DFT results

With r2SCAN meta-GGA, we obtain for SrAl2C2 (P-3m1) (at T = 300 K) a κ_L of 20 W/(m K), an isotopically pure κ_ph of 20 W/(m K), a lattice thermal conductivity of a polycrystal with 100 nm grains of 11 W/(m K), a phonon thermal diffusivity D_ph of 9.2 mm²/s, an isochoric heat capacity per unit volume of 2.19 MJ/(m³ K) and a heat-capacity-weighted anharmonic phonon linewidth as a percentage of frequency of 0.91.
With r2SCAN meta-GGA, we obtain for BaBe2N2 (I4/mcm) (at T = 600 K) a κ_L,a of 9.1 W/(m K), a κ_lat (b axis) of 9.1 W/(m K) and a κ_L,c of 2.6 W/(m K).
Calculations on Cr2ZrS4 (C2/m) (at T = 600 K) with r2SCAN meta-GGA (remark: metallic, and in good metals electrons carry most of the heat; the lattice part leaves out scattering by electrons, so may be too high) yield a κ_L of 2.3 W/(m K), an isotopically pure κ_ph of 2.3 W/(m K), a lattice thermal conductivity of a polycrystal with 100 nm grains of 1.8 W/(m K), a phonon thermal diffusivity D_ph of 1.1 mm²/s, an isochoric heat capacity per unit volume of 2.17 MJ/(m³ K) and a heat-capacity-weighted anharmonic phonon linewidth as a percentage of frequency of 4.1.
With r2SCAN meta-GGA, we obtain for Sc6IrO12 (R-3) (at T = 300 K) a κ_L of 6.5 W/(m K), an isotopically pure κ_ph of 6.5 W/(m K), a lattice thermal conductivity of a polycrystal with 100 nm grains of 4.4 W/(m K), a phonon thermal diffusivity D_ph of 2.4 mm²/s, an isochoric heat capacity per unit volume of 2.77 MJ/(m³ K) and a heat-capacity-weighted anharmonic phonon linewidth as a percentage of frequency of 2.2.
With r2SCAN+rVV10, we obtain for Ag2MnSiSe4 (Pmn21) (at T = 300 K) a κ_L,a of 0.57 W/(m K), a κ_lat (b axis) of 0.39 W/(m K) and a κ_L,c of 0.49 W/(m K).
Calculations on LaMnO4 (I41/amd) (at T = 600 K) with r2SCAN+U yield a κ_L of 4.0 W/(m K), an isotopically pure κ_ph of 4.0 W/(m K), a lattice thermal conductivity of a polycrystal with 100 nm grains of 3.3 W/(m K), a phonon thermal diffusivity D_ph of 1.6 mm²/s, an isochoric heat capacity per unit volume of 2.56 MJ/(m³ K) and a heat-capacity-weighted anharmonic phonon linewidth as a percentage of frequency of 4.2.
With r2SCAN+rVV10, we obtain for NiPS3 (nickel thiophosphate) (R-3) (at T = 600 K) a κ_L of 4.2 W/(m K), an isotopically pure κ_ph of 4.3 W/(m K), a lattice thermal conductivity of a polycrystal with 100 nm grains of 3.2 W/(m K), a phonon thermal diffusivity D_ph of 2.0 mm²/s, an isochoric heat capacity per unit volume of 2.14 MJ/(m³ K) and a heat-capacity-weighted anharmonic phonon linewidth as a percentage of frequency of 2.7.
With r2SCAN+rVV10, we obtain for Ca2Al2Se5 (P-3m1) (at T = 300 K) a κ_L,a of 11 W/(m K), a κ_lat (b axis) of 11 W/(m K) and a κ_L,c of 1.2 W/(m K).
Calculations on CaB4S7 (Pmn21) (at T = 600 K) with r2SCAN meta-GGA yield a κ_L of 1.6 W/(m K), an isotopically pure κ_ph of 1.6 W/(m K), a lattice thermal conductivity of a polycrystal with 100 nm grains of 1.5 W/(m K), a phonon thermal diffusivity D_ph of 0.67 mm²/s, an isochoric heat capacity per unit volume of 2.39 MJ/(m³ K) and a heat-capacity-weighted anharmonic phonon linewidth as a percentage of frequency of 5.2.
With r2SCAN+rVV10, we obtain for ilmenite-type TiSnO3 (at T = 300 K) a κ_L of 11 W/(m K), an isotopically pure κ_ph of 11 W/(m K), a lattice thermal conductivity of a polycrystal with 100 nm grains of 4.7 W/(m K), a phonon thermal diffusivity D_ph of 5.0 mm²/s, an isochoric heat capacity per unit volume of 2.12 MJ/(m³ K) and a heat-capacity-weighted anharmonic phonon linewidth as a percentage of frequency of 3.2.
Calculations on Ba2N2F (C2/c) (at T = 300 K) with r2SCAN meta-GGA (remark: metallic, and in good metals electrons carry most of the heat; the lattice part leaves out scattering by electrons, so may be too high) yield a κ_L of 1.8 W/(m K), an isotopically pure κ_ph of 1.8 W/(m K), a lattice thermal conductivity of a polycrystal with 100 nm grains of 1.5 W/(m K), a phonon thermal diffusivity D_ph of 1.0 mm²/s and an isochoric heat capacity per unit volume of 1.78 MJ/(m³ K).
With r2SCAN+rVV10, we obtain for Mg2Sn2AsP3 (C2) (at 300 K) a κ_L,a of 16 W/(m K), a κ_lat (b axis) of 13 W/(m K) and a κ_L,c of 14 W/(m K).
Calculations on orthorhombic GdMn2O5 (at T = 300 K) with r2SCAN+U yield a κ_L,a of 9.1 W/(m K), a κ_lat (b axis) of 12 W/(m K) and a κ_L,c of 14 W/(m K).
With r2SCAN+U, we obtain for Cr2VO5 (I41/amd) (at 600 K) a κ_L,a of 9.1 W/(m K), a κ_lat (b axis) of 9.1 W/(m K) and a κ_L,c of 3.4 W/(m K).
With r2SCAN meta-GGA, we obtain for genthelvite (Zn4Be3Si3O12S) (at T = 300 K) a κ_L of 19 W/(m K), an isotopically pure κ_ph of 20 W/(m K), a lattice thermal conductivity of a polycrystal with 100 nm grains of 6.2 W/(m K), a phonon thermal diffusivity D_ph of 8.3 mm²/s, an isochoric heat capacity per unit volume of 2.31 MJ/(m³ K) and a heat-capacity-weighted anharmonic phonon linewidth as a percentage of frequency of 1.1.
Calculations on BaMgSi (Pnma) (at T = 600 K) with r2SCAN meta-GGA yield a κ_L,a of 1.2 W/(m K), a κ_lat (b axis) of 1.5 W/(m K) and a κ_L,c of 0.82 W/(m K).
Calculations on Hf2FeNiBi2 (I-42d) (at 600 K) with r2SCAN meta-GGA yield a κ_L of 7.7 W/(m K), an isotopically pure κ_ph of 7.7 W/(m K), a lattice thermal conductivity of a polycrystal with 100 nm grains of 5.5 W/(m K), a phonon thermal diffusivity D_ph of 3.7 mm²/s, an isochoric heat capacity per unit volume of 2.08 MJ/(m³ K) and a heat-capacity-weighted anharmonic phonon linewidth as a percentage of frequency of 1.6.
Calculations on KZn4SbO7 (P63mc) (at 300 K) with r2SCAN meta-GGA yield a κ_L of 4.7 W/(m K), an isotopically pure κ_ph of 4.7 W/(m K), a lattice thermal conductivity of a polycrystal with 100 nm grains of 3.4 W/(m K), a phonon thermal diffusivity D_ph of 1.8 mm²/s, an isochoric heat capacity per unit volume of 2.63 MJ/(m³ K) and a heat-capacity-weighted anharmonic phonon linewidth as a percentage of frequency of 2.2.
With r2SCAN meta-GGA, we obtain for Sn5O2(PO4)2 (P-1) (at T = 300 K) a κ_L,a of 0.67 W/(m K), a κ_lat (b axis) of 0.76 W/(m K) and a κ_L,c of 0.64 W/(m K).
With r2SCAN meta-GGA, we obtain for Ca3MgSn2 (Ibam) (at 300 K) a κ_L,a of 1.9 W/(m K), a κ_lat (b axis) of 1.9 W/(m K) and a κ_L,c of 2.5 W/(m K).
Calculations on AlGeTe3 (P-31m) (at T = 300 K) with r2SCAN+rVV10 yield a κ_L of 3.7 W/(m K), an isotopically pure κ_ph of 3.8 W/(m K), a lattice thermal conductivity of a polycrystal with 100 nm grains of 2.4 W/(m K), a phonon thermal diffusivity D_ph of 2.8 mm²/s, an isochoric heat capacity per unit volume of 1.32 MJ/(m³ K) and a heat-capacity-weighted anharmonic phonon linewidth as a percentage of frequency of 2.4.
Calculations on PdInTaO6 (P42nm) (at T = 600 K) with r2SCAN meta-GGA yield a κ_L of 7.3 W/(m K), an isotopically pure κ_ph of 7.4 W/(m K), a lattice thermal conductivity of a polycrystal with 100 nm grains of 4.9 W/(m K), a phonon thermal diffusivity D_ph of 2.3 mm²/s, an isochoric heat capacity per unit volume of 3.25 MJ/(m³ K) and a heat-capacity-weighted anharmonic phonon linewidth as a percentage of frequency of 2.6.
With r2SCAN meta-GGA, we obtain for Gd2GeO5 (C2/c) (at T = 600 K) a κ_L of 1.5 W/(m K), an isotopically pure κ_ph of 1.5 W/(m K), a lattice thermal conductivity of a polycrystal with 100 nm grains of 1.4 W/(m K), a phonon thermal diffusivity D_ph of 0.58 mm²/s, an isochoric heat capacity per unit volume of 2.63 MJ/(m³ K) and a heat-capacity-weighted anharmonic phonon linewidth as a percentage of frequency of 5.2.
Calculations on ordered CaZr0.5Ti0.5SiO5 (P-1) (at T = 300 K) with r2SCAN meta-GGA yield a κ_L,a of 3.1 W/(m K), a κ_lat (b axis) of 3.7 W/(m K) and a κ_L,c of 2.9 W/(m K).
With r2SCAN+rVV10, we obtain for CaIn2P2 (R-3m) (at T = 300 K) a κ_L of 7.4 W/(m K), an isotopically pure κ_ph of 7.4 W/(m K), a lattice thermal conductivity of a polycrystal with 100 nm grains of 3.8 W/(m K), a phonon thermal diffusivity D_ph of 4.7 mm²/s, an isochoric heat capacity per unit volume of 1.56 MJ/(m³ K) and a heat-capacity-weighted anharmonic phonon linewidth as a percentage of frequency of 1.5.
Experiment gives Y2Ti2O7 (Fd-3m) a thermal conductivity of 2.8 W/(m K) (single crystal, 295 K). Calculations on Y2Ti2O7 (yttrium dititanate) (C2/m) (at T = 300 K) with r2SCAN meta-GGA yield a κ_L,a of 3.6 W/(m K), a κ_lat (b axis) of 3.6 W/(m K) and a κ_L,c of 3.7 W/(m K).
With r2SCAN meta-GGA, we obtain for K2O2 (Cmce) (at 300 K) a κ_L of 3.2 W/(m K), an isotopically pure κ_ph of 3.2 W/(m K), a lattice thermal conductivity of a polycrystal with 100 nm grains of 2.4 W/(m K), a phonon thermal diffusivity D_ph of 1.6 mm²/s, an isochoric heat capacity per unit volume of 1.94 MJ/(m³ K) and a heat-capacity-weighted anharmonic phonon linewidth as a percentage of frequency of 6.8.
Calculations on zircon-type yttrium orthophosphate (at T = 600 K) with r2SCAN meta-GGA yield a κ_L of 8.3 W/(m K), an isotopically pure κ_ph of 8.3 W/(m K), a lattice thermal conductivity of a polycrystal with 100 nm grains of 6.3 W/(m K), a phonon thermal diffusivity D_ph of 2.8 mm²/s, an isochoric heat capacity per unit volume of 3.00 MJ/(m³ K) and a heat-capacity-weighted anharmonic phonon linewidth as a percentage of frequency of 1.9.
Calculations on Cs2VF4 (I4/mmm) (at 300 K) with r2SCAN+U yield a κ_L of 2.3 W/(m K), an isotopically pure κ_ph of 2.3 W/(m K), a lattice thermal conductivity of a polycrystal with 100 nm grains of 1.7 W/(m K), a phonon thermal diffusivity D_ph of 1.2 mm²/s, an isochoric heat capacity per unit volume of 1.97 MJ/(m³ K) and a heat-capacity-weighted anharmonic phonon linewidth as a percentage of frequency of 4.5.
Calculations on Ti3O3N2 (Cm) (at T = 300 K) with r2SCAN meta-GGA yield a κ_L of 9.5 W/(m K), an isotopically pure κ_ph of 9.6 W/(m K), a lattice thermal conductivity of a polycrystal with 100 nm grains of 5.7 W/(m K), a phonon thermal diffusivity D_ph of 3.6 mm²/s, an isochoric heat capacity per unit volume of 2.63 MJ/(m³ K) and a heat-capacity-weighted anharmonic phonon linewidth as a percentage of frequency of 2.8.
With r2SCAN+rVV10, we obtain for CsGaS2-mC16 (at T = 300 K) a κ_L,a of 1.2 W/(m K), a κ_lat (b axis) of 0.67 W/(m K) and a κ_L,c of 3.8 W/(m K).
Calculations on Ca2TiO4 (Fddd) (at T = 300 K) with r2SCAN meta-GGA yield a κ_L,a of 3.9 W/(m K), a κ_lat (b axis) of 5.6 W/(m K) and a κ_L,c of 6.1 W/(m K).